DFT results

We ran PBEsol+DMFT on SnNbHf₂S₈ (P2/m) and found that its γel is 9.94 mJ/(mol K²). When SnRh₂Hf₂ (P4/mbm) is calculated with r2SCAN meta-GGA, the distance to the convex hull is 32 meV/atom, the cohesive energy of the solid is 6.18 eV per atom, the D(EF) is 0.26 per eV per atom, the bare Sommerfeld coefficient is 3.05 mJ/(mol K²), the crystal density is 12.34 g/cc and the ΔEf with SOC is -0.810 eV per atom. We ran r2SCAN meta-GGA on Ca₅P₈ (C2/m) and found that its isochoric heat capacity CV at T = 50 K is 52 J/(mol K), its isochoric heat capacity CV at T = 100 K is 153 J/(mol K), its isochoric heat capacity CV at T = 200 K is 252 J/(mol K), its isochoric heat capacity CV at T = 298 K is 287 J/(mol K), its isochoric heat capacity CV at T = 600 K is 315 J/(mol K) and its isochoric heat capacity CV at T = 1000 K is 321 J/(mol K). We ran PBEsol+DMFT on Fe₂CsSe₃ (Cmcm) and found that its γel is 18.162 mJ/(mol K²). We ran PBEsol+DMFT on CoTi₃Hf₃SeS (P6̄) (-1.6% equibiaxial strain in (0001)) and found that its γel is 15.687 mJ/(mol K²). When Co₇Nb₂ (C2/m) (P = 10 GPa) is calculated with PBEsol+DMFT, the γel is 51.075 mJ/(mol K²). We ran r2SCAN meta-GGA on CdK₃F₆ (P1̄) and found that its distance to the convex hull is 28 meV/atom, its cohesive energy of the solid is 3.42 eV per atom, its D(EF) is 0.56 per eV per atom, its bare Sommerfeld coefficient is 13.1 mJ/(mol K²) and its crystal density is 3.20 g/cc. We ran r2SCAN+rVV10 on Cd3ZnSe4 (P-43m) and found that its volume V at T = 300 K is 26.92 Å3/atom, its density at 300 K is 5.54 g/cc, its B_static is 57 GPa, its bulk modulus B at 0 K is 56 GPa, its bulk modulus B at 300 K is 56 GPa and its Cp at 300 K is 192.0 J/(mol K). When Sr5Mg4Ag (P4/mmm) is calculated with r2SCAN meta-GGA, the distance to the convex hull is 51 meV/atom, the cohesive energy of the solid is 1.94 eV per atom, the D(EF) is 0.86 per eV per atom, the bare Sommerfeld coefficient is 20.2 mJ/(mol K²) and the crystal density is 3.03 g/cc. We ran r2SCAN meta-GGA on ZrTaSn (I4/mmm) and found that its distance to the convex hull is 23 meV/atom, its cohesive energy of the solid is 6.04 eV per atom, its D(EF) is 0.45 per eV per atom, its bare Sommerfeld coefficient is 3.18 mJ/(mol K²), its crystal density is 10.22 g/cc and its ΔEf with SOC is -0.404 eV per atom. When Ga₃F₈ (C2/c) is calculated with r2SCAN, harmonic, at constant volume, the r2SCAN harmonic phonon heat capacity at 298 K is 226 J/(mol K). When Ga₃RhSc₃Si₂ (P6̄2m) is calculated with r2SCAN meta-GGA, the distance to the convex hull is 0.0 meV/atom, the cohesive energy of the solid is 4.76 eV per atom, the D(EF) is 0.27 per eV per atom, the bare Sommerfeld coefficient is 5.67 mJ/(mol K²) and the crystal density is 5.54 g/cc. When HfNbCAl (P6₃mc) is calculated with PBEsol+DMFT, the γel is 2.596 mJ/(mol K²). We ran PBEsol+DMFT on Mg2Zr2PdPtIn2 (P-4m2) and found that its γel is 6.616 mJ/(mol K²). Experimentally, CoSi (P213) has a Sommerfeld coefficient of 1 mJ/(mol K²) (at a low temperature, from the heat capacity, on a single crystal). We ran PBEsol+DMFT at 600 K with a fixed double counting, paramagnetic on cobalt monosilicide (P2₁/c) (double counting: fixed, bands: pbesol, kelvin: 600) and found that its calculated paramagnetic-phase band gap from dynamical mean-field theory is 0.0 eV, its DFT+DMFT mass enhancement factor is 1.30, its Sommerfeld constant per formula unit calculated within DMFT is 1.3 mJ/(mol K²), its maximum persistent local moment μ_loc (one Cartesian component, paramagnetic DMFT) is 0.07 μB and its largest instantaneous local magnetic moment along one axis from DMFT is 1.32 μB. We ran PBEsol+DMFT on VWMo₂Se₅Te₃ (Pm) (P = 3 GPa) and found that its γel is 10.87 mJ/(mol K²). When Ni₃Lu₂P₄ (P4̄m2) is calculated with r2SCAN meta-GGA, the distance to the convex hull is 16 meV/atom, the cohesive energy of the solid is 5.09 eV per atom, the D(EF) is 0.29 per eV per atom, the bare Sommerfeld coefficient is 6.12 mJ/(mol K²) and the crystal density is 8.25 g/cc. When AuLa₃C (P2₁/m) is calculated with r2SCAN meta-GGA, the distance to the convex hull is 53 meV/atom, the cohesive energy of the solid is 5.02 eV per atom, the D(EF) is 0.88 per eV per atom, the bare Sommerfeld coefficient is 10.40 mJ/(mol K²), the crystal density is 7.54 g/cc and the ΔEf with SOC is -0.456 eV per atom. We ran r2SCAN meta-GGA on Pd2ZrO6 (P-31m) and found that its S_vib(50 K) is 5.4 J/(mol K), its S_vib(100 K) is 28.8 J/(mol K), its S_vib(200 K) is 90.0 J/(mol K), its S_vib(298 K) is 147.6 J/(mol K), its S_vib(600 K) is 279.0 J/(mol K) and its S_vib(1000 K) is 387.9 J/(mol K). When Sn₃Ca₄GeN₈ (R3̄m) is calculated with r2SCAN meta-GGA, the S_vib(50 K) is 13 J/(mol K), the S_vib(100 K) is 67 J/(mol K), the S_vib(200 K) is 198 J/(mol K), the S_vib(298 K) is 312 J/(mol K), the S_vib(600 K) is 557 J/(mol K) and the S_vib(1000 K) is 754 J/(mol K). When SnAu₂La₂ (Immm) is calculated with r2SCAN meta-GGA, the distance to the convex hull is 52 meV/atom, the cohesive energy of the solid is 4.48 eV per atom, the D(EF) is 0.78 per eV per atom, the bare Sommerfeld coefficient is 9.20 mJ/(mol K²), the crystal density is 9.92 g/cc and the ΔEf with SOC is -0.898 eV per atom. We ran r2SCAN meta-GGA on In₂FeLa₈ (C2/m) and found that its distance to the convex hull is 62 meV/atom, its cohesive energy of the solid is 3.94 eV per atom, its D(EF) is 0.88 per eV per atom, its bare Sommerfeld coefficient is 22.9 mJ/(mol K²) and its crystal density is 6.68 g/cc. When TaSiAs (P4/nmm) is calculated with PET-OMAD-S (machine-learned potential), the lowest zone-center optical phonon frequency (negative if imaginary) is 103.4 cm^-1, the average linear CTE at 300 K is 8.309 ppm/K, the CTE perpendicular to c at 300 K is 8.846 ppm/K, the linear expansion coefficient α∥c at 300 K is 7.234 ppm/K, the mean Gruneisen parameter ⟨γ⟩ (300 K) is 1.718 and the constant-pressure heat capacity at 300 K is 68.07 J/(mol K). We ran r2SCAN meta-GGA on Pu₄AgO₁₂ (C2/m) and found that its distance to the convex hull is 91 meV/atom, its cohesive energy of the solid is 5.40 eV per atom, its D(EF) is 0.07 per eV per atom, its bare Sommerfeld coefficient is 2.7 mJ/(mol K²), its crystal density is 7.49 g/cc and its ΔEf with SOC is -2.536 eV per atom.